Simulation summary

LaYPd4Sn2 in #187; PBEsol + SOC; phonon energy at 50% accumulation of the 77 K electrical resistivity 9.8 meV
C8H8Br2N4O2Re in #15; r2SCAN+rVV10; rhenium site moment 0.34 μB; bromine site moment 0.06 μB
B2 AuCd in Pm-3m; r2SCAN; C11 108 GPa; C12 106 GPa; C44 43.9 GPa [observed: C11 90.3 GPa (bcc, single crystal, ordered), C12 82.9 GPa (bcc, ordered, single crystal), C44 43.9 GPa (bcc, single crystal, ordered)]
KFeAs2O7 in #2; r2SCAN+U; number of electrons in occupied 3p states per K atom 6.0; DOS-weighted average of E − E_VBM over occupied K 3p states -10.86 eV; number of electrons in occupied 3d states per Fe atom 5.6; DOS-weighted average of E − E_VBM over occupied Fe 3d states -5.44 eV; number of electrons in occupied 4s states per As atom 0.5; DOS-weighted average of E − E_VBM over occupied As 4s states -8.58 eV
α-Bi2Se3, Bi interstitial; r2SCAN+rVV10 with HSE06 band edges (remark: further charges may be stable); (3+/2+) level relative to the valence band maximum 0.81 eV; (3+/2+) level's depth below the conduction band minimum 0.01 eV; (2+/+) level relative to the valence band maximum 0.82 eV; (2+/+) level's depth below the conduction band minimum 0.00 eV; (+/0) level relative to the valence band maximum 0.82 eV; donor ionization energy (+/0) 0.00 eV
PdPt3In4 in #229, +0.75% [110] uniaxial strain; HISS+SOC; V/N 17 Å³ per atom
Bi2TeSe2 in Immm; r2SCAN+rVV10; C11 67.5 GPa; C12 16.8 GPa; C13 14.6 GPa; C22 125 GPa; C23 17.8 GPa; C33 24.1 GPa
CaBe2P2 in #164; r2SCAN; formation energy -0.9 eV atom⁻¹
La2Mo3O12 in #15; r2SCAN; energy separation ΔE to the next valence band 0.00 eV
BaLaAl2Ge in #63; r2SCAN; C44 25.6 GPa; C55 48.7 GPa; C66 17.2 GPa
Ruddlesden-Popper SrLa2Al2O7 in #139, La vacancy; r2SCAN with HSE06 band edges (remark: further charges may be stable); zero-phonon line energy E_ZPL for capture of an electron by the defect with charge -2 2.92 eV; E_rel (e⁻ capture at q = -2) 1.02 eV; average phonon energy for electron capture in charge state -2 64 meV; lower limit of the Huang-Rhys parameter for electron capture at q = -2 15.9; classical barrier height E_b for radiationless electron capture at defect charge -2 0.88 eV; E_em (radiative e⁻ capture, initial charge -2) 1.90 eV
Al in #166; r2SCAN; Al 3p partial density of states at the Fermi level per eV per Al atom 0.24
C5H8N6OS2 in #2; r2SCAN+rVV10 shifted to the HSE06 gap; long-wavelength index of refraction 1.84; optical permittivity ε_opt 3.37; n(589 nm) 1.92; Δn (long-wavelength limit) 0.411; birefringence Δn at 589 nm 0.539; Abbe number V_d 10
marcasite FeS2 in Pnnm; HSE06; a-axis lattice thermal conductivity at 300 K (BTE, HSE06) 67.59 W/(m K); BTE-calculated LTC along the b axis at 300 K using HSE06 72.53 W/(m K); HSE06 lattice thermal conductivity κ_lat in the c direction at 300 K from the phonon Boltzmann equation 91.92 W/(m K); phonon mean free path at which the normalized cumulative κ_L reaches 0.5 (BTE with HSE06, T = 300 K) 78.8 nm; direction-averaged LTC in the isotopically pure limit at 300 K (phonon BTE at the HSE06 level) 85.44 W/(m K); HSE06-BTE ratio of four-phonon to total scattering for heat-conducting modes at T = 300 K 3.8 % [observed: FeS2 (Pa-3): thermal conductivity 40 W/(m K) (polycrystal, 300 K); FeS2 (pyrite, Pa-3): thermal conductivity 37.9 W/(m K) (273 K)]
antifluorite Rb2O; revPBE; lattice constant a 7.016 angstrom [observed: a = 6.742 Å (cubic)]
HgSn2Br6 in C2/m; r2SCAN+rVV10; formation energy relative to the convex hull 15 meV/atom; E_coh 2.56 eV atom⁻¹; crystal density 5.54 g/cm3; DFT+SOC formation energy -0.710 eV atom⁻¹